First-principles data

[BEEF-vdW] Zr2CAs in P63/mmc: cell volume per atom = 16.6 A^3/atom
[hybrid DFT (HSE06)] Ac2S3 in #122: cell volume per atom = 27.6 A^3/atom
[DFT (r2SCAN)] Lu2Si2O7 in P-1: cell volume per atom = 11.5 A^3/atom; vs experiment: Lu2Si2O7 (C2/m): volume = 12.51 Å³/atom (293 K, diffraction)
[DFT (r2SCAN)] La2Pt4In3Ge in #115: cell volume per atom = 22.2 A^3/atom
[MACE-MPA-0 (machine-learned potential)] BaSr4Ca8 in #12: cell volume per atom = 47.5 A^3/atom
[DFT (r2SCAN)] La6MgSn2S14 in #143: cell volume per atom = 24.5 A^3/atom
[PET-MAD-S 1.6 (machine-learned potential)] LaZr2Ir2 in I4/mmm: cell volume per atom = 22.8 A^3/atom
[DFT (r2SCAN)] Tl2U3O8(TeO3)2 in P-1: cell volume per atom = 17.8 A^3/atom
[rev-vdW-DF2] ordered BCl1.5I1.5 in #174: cell volume per atom = 34.9 A^3/atom
[PET-OMAD-S+D3(BJ) (machine-learned potential)] Al6Te2Se3S in P3m1, -1% biaxial strain in the (0001) plane: cell volume per atom = 24.2 A^3/atom
[r2SCAN+rVV10] C8H18N3S3V in #4: cell volume per atom = 9.4 A^3/atom
[r2SCAN+rVV10] ordered Hf0.5Zr0.5S2 in #10, ε_[010] = -1%, uniaxial: cell volume per atom = 22.7 A^3/atom
[DFT (r2SCAN)] RbBaHgSb in #216: cell volume per atom = 37.8 A^3/atom
[rev-vdW-DF2] TiPtSe2Te2 in #156, ε_[1-100] = -3%, uniaxial: cell volume per atom = 24.0 A^3/atom
[DFT (r2SCAN)] wolframite-type ScTaO4: cell volume per atom = 11.6 A^3/atom
[r2SCAN+rVV10] CrPS4 in #2: cell volume per atom = 21.8 A^3/atom; vs experiment: CrPS4 (C2): volume = 20.16 Å³/atom (diffraction)
[r2SCAN+rVV10] SrCaNi in #11: cell volume per atom = 33.3 A^3/atom
[DFT (r2SCAN)] Ca2MnV3O6 in #12: cell volume per atom = 11.1 A^3/atom
[DFT (PBEsol)] Au2Zn3Ga3 in #155: cell volume per atom = 15.7 A^3/atom
[r2SCAN+rVV10] (ScxAl1−x)2Te3 (x = 0.969) in #70, randomly mixed alloy: cell volume per atom = 29.6 A^3/atom
[DFT (PBEsol)] BaCuF6 in #166: cell volume per atom = 13.7 A^3/atom
[DFT (r2SCAN)] LaRh5Si2 in #71: cell volume per atom = 16.1 A^3/atom
[HSE06+D3] Xe in #194, external pressure of 4 GPa: cell volume per atom = 43.0 A^3/atom
[r2SCAN+U+rVV10] orthorhombic LaFeO3: cell volume per atom = 12.1 A^3/atom; vs experiment: volume = 12.14 Å³/atom (275 K, diffraction)
[vdW-DF-cx] alpha-GeSe in #62, biaxially strained by -1.5% in the (001) plane: cell volume per atom = 23.3 A^3/atom; vs experiment: unstrained GeSe (Pnma): volume = 22.91 Å³/atom (diffraction)
[HSE03] Pt7Sn in #225: cell volume per atom = 15.7 A^3/atom
[DFT (PBEsol)] ordered InP0.5As0.5 in #6, biaxially strained by +1.6% in the (001) plane: cell volume per atom = 27.3 A^3/atom
[DFT (r2SCAN)] RbBeScS3 in #63: cell volume per atom = 22.4 A^3/atom
[hybrid DFT (HSE06)] Be3Al2N4 in #194: cell volume per atom = 8.4 A^3/atom
[DFT (PBEsol)] Lu2CN2O2 in #164: cell volume per atom = 13.0 A^3/atom
[DFT (r2SCAN)] Sr3Ga4Sn4 in #71: cell volume per atom = 27.9 A^3/atom
[DFT (r2SCAN)] AgPS3 in #12: cell volume per atom = 22.3 A^3/atom; vs experiment: volume = 21.13 Å³/atom (diffraction)